Simulation summary

HSE06+D3 run on rhombohedral ScSbPo3 (#160) (remark: without spin-orbit coupling) finished: calculated band gap = 0.22 eV
HSE run on trigonal RbKCu2Se2 (#164) finished: calculated band gap = 1.33 eV
HSE run on orthorhombic Mn6O11F (#38) finished: calculated band gap = 0.00 eV
HISS run on Mg2Cd3Te5 (I-4m2) finished: calculated band gap = 2.47 eV [observed: Cd0.6Mg0.4Te (alloy, F-43m): band gap = 2.35 eV (film, 5 K)]
HSE12s run on MnGaGe (P4/nmm) finished: calculated band gap = 0.00 eV
r2SCAN+rVV10 run on tetragonal Ge5SbTe4 (#139) finished: calculated band gap = 0.00 eV
HSE06+D3 run on RbGaTe2 (I-42d) finished: calculated band gap = 2.11 eV
HSE run on MgAu2Zn (P4/mmm) finished: calculated band gap = 0.00 eV
HSE run on tetragonal Li2CaZrF8 (#82) finished: calculated band gap = 8.55 eV
PBEsol+DMFT run on rhombohedral Sc4PtCo2Ga (#166) finished: calculated band gap = 0.00 eV
HSE run on monoclinic Y2ScPt6Pd3 (#12), +0.75% biaxial strain in the (010) plane finished: calculated band gap = 0.00 eV
HSE run on Sc11Nb3O24 (P1) finished: calculated band gap = 4.52 eV
HSE03+SOC run on monoclinic NbNi2Te2Se (#11), 2D form, 1 layer finished: calculated band gap = 0.00 eV
HSE run on monoclinic FeNbSe3 (#11) finished: calculated band gap = 0.00 eV
HSE run on Ra2YOsO6 (Fm-3m) finished: calculated band gap = 1.96 eV
HSE run on RbTlS4 (P1) finished: calculated band gap = 2.47 eV